Calculated properties

Within r2SCAN+U, MnFe2TcO6 (Pc) is found to have a density of 5.63 g/cm³ and an energy above competing phases of 39 meV/atom. 4H-Ge (P63/mmc) (started as P63/mmc) was studied in PET-OMAD-S (machine-learned potential), where its volume equals 22.8 Å³ per atom. Experiment gives Ge (Fd-3m) a volume of 22.63 Å³/atom (298 K, diffraction). Within HSE06 hybrid DFT, NaBi(SeO4)2 (No. 12) is found to have a theoretical least direct gap of 4.94 eV, a density of 4.40 g/cm³ and an energy above competing phases of -1 meV/atom. Within DFT (PBEsol), CdHgSSe (P3m1) is found to have an energy of formation of -0.37 eV per atom. Within DD-RSH-CAM with spin-orbit coupling, ZnIBr (P2221) is found to have a theoretical excess of the least direct gap over the band gap by DD-RSH-CAM of 0.00 eV. NaAgSe (P4/nmm) (1 + 1 superlattice) was studied in DFT (PBEsol), where its volume equals 22.7 Å³ per atom. Within r2SCAN+rVV10, NaCuSe (P63/mmc) is found to have a volume of 19.4 Å³ per atom. In the lab, NaCuSe (P4/nmm) shows a volume of 19.11 Å³/atom (diffraction). Within r2SCAN meta-GGA, CsLiZnSe2 (No. 119) is found to have a theoretical band gap of 2.51 eV. ordered ZrS1.5Se0.5 (No. 44) was studied in DFT (PBEsol), where its density equals 4.265 g/cm³, its mean distance to the nearest neighbour equals 2.566 Å, its lattice constant a equals 7.295 Å, its lattice constant b equals 7.382 Å, its lattice constant c equals 10.34 Å and its mean distance from the Zr site to its 6 nearest neighbours equals 2.580 Å. Within PBEsol on HSE06 bands with spin–orbit coupling, ZnTe (uniaxial [111] strain of +3%) is found to have an electron mobility at 300 K (mean over directions) of 1353 cm²/(V s), an electron mobility at 300 K (along the stress) of 1419 cm²/(V s), an electron mobility at 300 K (across the stress, on average) of 1319 cm²/(V s), a hole mobility at 300 K (mean over directions) of 255.8 cm²/(V s), a hole mobility at 300 K (along the stress) of 101.4 cm²/(V s) and a hole mobility at 300 K (across the stress, on average) of 333.0 cm²/(V s). In the lab, unstrained ZnTe (F-43m) shows a hole mobility of 100 cm²/(V s) (298 K). In the lab, unstrained ZnTe (zincblende, F-43m) shows an electron mobility of 340 cm²/(V s) (300 K, intrinsic). Cu2ThTe3 (No. 63) was studied in r2SCAN+rVV10, where its energy of formation equals -0.63 eV per atom. Within r2SCAN+D4, GeTe (No. 62) is found to have an exfoliation energy of 21.3 meV/Å². Within HSE06+D3, CaGaF5 (C2/c) is found to have a theoretical band gap of 8.50 eV. ordered Rb0.5K0.5IO3 (No. 146) was studied in r2SCAN meta-GGA (remark: with a line 99% as strong at 753 cm⁻¹), where its strongest Raman line between 700 and 1400 cm⁻¹ equals 720 cm⁻¹. Within DFT (PBE), Sc3BSb (No. 221) is found to have a density of 4.46 g/cm³, an energy above competing phases of 59 meV/atom, a cohesive energy of 4.93 eV/atom and a states at Fermi level of 0.54 per eV per atom. MnPtI6 (No. 148) was studied in r2SCAN+U, where its density-of-states mass of the electrons equals 2.76 mₑ, its electrons' least distance to the next band, among the states near their edge equals 0.03 eV, its electron mass in the lightest direction equals 1.26 mₑ, its electron mass in the heaviest direction equals 2.20 mₑ, its electrons' distance to the next band at their edge equals 0.13 eV and its density-of-states mass of the holes equals 2.07 mₑ. Sr2MgMoN4 (No. 62) was studied in DFT (PBEsol), where its density equals 4.89 g/cm³. Within PBE+D3(BJ), tetragonal BiOBr (under biaxial strain of +1.6% in the (001) plane) is found to have a lowest optical phonon at the zone centre (negative if imaginary) of 53.22 cm⁻¹, a mean electronic relative permittivity of 6.940, a long-wavelength refractive index (mean over directions) of 2.634 and a birefringence (extraordinary less ordinary index) of -0.370. As measured, BiOBr (layered BiOBr, P4/nmm) has a refractive index of 2.2 (nanostructure, at 1550 nm, in the basal plane, spectral ellipsometry). LaMgCo4 (No. 216) (double counting: fixed, kelvin: 600) was studied in PBEsol+DMFT at 600 K with a fixed double counting, paramagnetic, where its paramagnet's gap by DMFT equals 0.0 eV, its mass enhancement by DMFT equals 2.2, its electronic heat capacity coefficient γ by DMFT, per formula unit equals 99.9 mJ/(mol K²), its paramagnet's largest lasting local moment along one axis by DMFT equals 0.7 μB and its largest instantaneous local moment along one axis by DMFT equals 1.56 μB. (SCl3)(SO3Cl) (No. 147) was studied in r2SCAN+D4, where its theoretical band gap equals 2.00 eV. Within r2SCAN+rVV10, VSbO4 (No. 11) is found to have a density of 4.30 g/cm³, an energy above competing phases of 48 meV/atom and a cohesive energy of 5.28 eV/atom. Experiment gives VSbO4 (P42/mnm) a density of 5980 kg/m³. CsCuNpS3 (Cmcm) was studied in r2SCAN meta-GGA, where its largest atomic moment equals 2.98 μB and its magnetisation equals 0.22 T. Within PET-MAD-S 1.6 (machine-learned potential), the (111) Si surface (H-terminated 6.3 Å slab) is found to have a surface energy relative to the bulk and H2 molecules of 0.198 J/m². MnB2O4 (No. 15) (double counting: following, kelvin: 600) was studied in PBEsol+DMFT at 600 K, where its magnetic ions' share of the states at the poorer edge of the gap by DMFT, taken as 0 if there is no gap or a wide band sets it equals 62 % and its mean lasting moment of the Mn atoms by DMFT equals 4.9 μB. KYSn2O6 (No. 225) was studied in SCAN, where its volume equals 13.0 Å³ per atom. the 4H polytype of SiC containing 10^20.7 Al dopant atoms/cm³ after 1700 °C growth in a 10^−3 bar hydrogen ambient with anion share 1 followed by annealing at 1250 °C was studied in VASP (PBEsol) (remark: hydrogen from H2 or its compound with the anion, whichever gives it the lower chemical potential), where its log10 of the holes per cm³ equals 20.70, its acceptor level equals 0.160 eV and its supersaturation equals 0.399 eV. MnCl2 (No. 224) was studied in r2SCAN+U+rVV10, where its energy of formation equals -1.45 eV per atom. Experimentally, MnCl2 (trigonal, R-3m) has a formation enthalpy of -481 kJ/mol, or -1.66 eV/atom (298 K). Within DFT (PBEsol), W2Ta (No. 139) (in the W2Mo lattice) is found to have a theoretical band gap of 0.00 eV. BeSTe4 (I-4) was studied in MACE-MPA-0 (machine-learned potential) (remark: without LO-TO splitting), where its top optical phonon equals 417 cm⁻¹. Mg10Al3Sn (No. 8) was studied in DFT (PBE), where its volume equals 22.0 Å³ per atom. Within rev-vdW-DF2, PbI2 (No. 137) is found to have a net moment of 0.00 μB per atom. Y2IrH2 (No. 139) was studied in DFT (PBEsol), where its energy of formation equals -0.75 eV per atom.